La4ZnAl3 (space group R-3m) by r²SCAN → Al 3p orbital occupancy per atom 2.0, occupied Al 3p band center relative to the Fermi level -1.36 eV
CaZrV2O8 (space group I-4m2), vacant O site, 8i site at (0.32, 0, 0.06), under the growth conditions most favorable for the defect by r²SCAN with HSE06 band edges (remark: further charges may be stable) → formation energy with the Fermi level at midgap 0.22 eV
Pd6AuSb2 (space group C2/m) by r²SCAN → shortest Pd–Sb distance 2.70 Å, shortest Pd–Au distance 2.77 Å
Ca3Mg (space group P63/mmc) by r²SCAN → imaginary part of the dielectric constant due to interband transitions at 0.5 eV 100, imaginary part of the dielectric constant due to interband transitions at 0.75 eV 41, imaginary part of the dielectric constant due to interband transitions at 1 eV 22, imaginary part of the dielectric constant due to interband transitions at 1.25 eV 11, imaginary part of the dielectric constant due to interband transitions at 1.5 eV 6.9, imaginary part of the dielectric constant due to interband transitions at 2 eV 3.8
zinc hexafluorozirconate (ZnZrF6) (space group Fm-3m) by r²SCAN → shortest Zr–F distance 2.01 Å, shortest Zn–F distance 2.02 Å
K2Au2SnS4 (space group P-1), N dopant on a S site, 2i site at (0.28, 0.41, 0.78), under the growth conditions most favorable for the defect by r²SCAN+rVV10 with HSE06 band edges → E_form at the VBM (q = +1) 3.23 eV, E_form at the VBM (q = 0) 3.50 eV, E_form at the VBM (q = -1) 5.00 eV
Cu3AsS3 (space group R3c), temperature: 600, bands: hse06, carriers: electrons, doping: 19 by r²SCAN's bands fitted to HSE06's (with spin-orbit coupling) → band-gap energy of the bands employed, from HSE06 with spin-orbit coupling (SOC) 1.90 eV
ZrSnO4 (space group I-4m2), electron transport by r²SCAN with spin–orbit coupling → S at carrier concentration 1e+18 cm⁻³ and T = 900 K -549 uV/K, S at carrier concentration 1e+19 cm⁻³ and T = 900 K -352 uV/K, S at carrier concentration 1e+20 cm⁻³ and T = 900 K -168 uV/K
Cu2MnTiS2Se2 (space group Fmm2) by HSE06 (remark: not the ground state) → formation energy per atom -0.88 eV atom⁻¹
MgFeScO4 (space group Imma) by r²SCAN+U → electric field gradient V_zz at Sc -0.70 ×10²¹ V/m², electric field gradient asymmetry η at the scandium nucleus 0.39, size of the Sc NMR quadrupolar coupling C_Q 3.73 MHz, highest-frequency Sc NQR line 0.786 MHz
ZrNi5As (space group P4/mmm) by PBEsol+DMFT → max. long-lived d moment (PM state) 0.051 Bohr magnetons, maximum instantaneous local moment of a d shell 1.022 Bohr magnetons
SnGeSi2 (space group I-42d), p-type transport by HSE06 with spin–orbit coupling → peak thermoelectric power factor per relaxation time at 300 K for a thermopower magnitude of 100 μV/K or more 6.7 ×10¹⁰ W/(m K² s), peak thermoelectric power factor per relaxation time at 600 K for a thermopower magnitude of 100 μV/K or more 27 ×10¹⁰ W/(m K² s), peak thermoelectric power factor per relaxation time at 900 K for a thermopower magnitude of 100 μV/K or more 57 ×10¹⁰ W/(m K² s)
BiNiO3 (space group R3) by r²SCAN+U → Pugh's ratio B/G 2.27, longitudinal wave velocity 5.05 km/s, v_t 2.66 km/s, average speed of sound 2.98 km/s, Debye temperature θ_D 384 K, minimum phonon thermal conductivity 1.1 W/mK
P-3m1 Ac2O3(0001) on P-3m1 SrMg2Bi2(0001) by r²SCAN+rVV10 → work of separation W_sep 1.10 J/m^2, shortest interatomic distance across the interface 2.00 Å, interface dipole barrier -1.28 eV
GaAlN2 (space group R3m), (0001)-plane biaxial strain: +2.4% by r²SCAN → strain energy 18.16 meV per atom, ⟨σ_∥⟩ (tension positive) 10.80 GPa
TeOF2 (space group Pca21) by HSE06 → theoretical energy gap 4.69 eV
defect chalcopyrite manganese thiogallate, (001)-plane biaxial strain: +3% by PBEsol → total magnetic moment per atom 0.71 μB per atom
Ag2CdSnSeS3 (space group Cm), Li dopant on a Cd site by HSE06 → (0/−) thermodynamic transition level above the valence band edge 0.06 eV, (0/−) thermodynamic transition level below the conduction band edge 1.06 eV
KErO2 (space group R-3m), ε_[0001] = -0.8%, uniaxial by PBEsol → lattice constant c 18.26 Å; vs observed: unstrained KErO2 (R-3m): a = 3.43, c = 18.58 Å
La8SnGe5 (space group I-4) by HSE06 → theoretical energy gap 0.00 eV
sodium orthoniobate (Na3NbO4) (space group P2/c) by r²SCAN → shortest Nb–O distance 1.89 Å, shortest Na–O distance 2.26 Å
HIO3 (space group P212121) by r²SCAN+rVV10 → modulus of elasticity in shear 21 GPa, Young modulus 51 GPa
Ni3Sn4 (space group C2/m) by HSE06+D3 → shear modulus of a randomly oriented polycrystal 62.7 GPa, isotropic Young's modulus 162 GPa, isotropic Poisson's ratio 0.293, elastic stiffness coefficient c11 234 GPa, elastic stiffness coefficient c12 92.2 GPa, elastic stiffness coefficient c13 74.1 GPa; vs observed: shear modulus = 50 GPa (293 K, from Young's modulus and Poisson's ratio measured in compression), Young's modulus = 133.3 GPa (293 K, static compression test), Poisson's ratio = 0.33 (298 K)
Bi2ScAlO6 (space group R-3) by PBEsol → elastic-constant Debye temperature T_D 447.0 K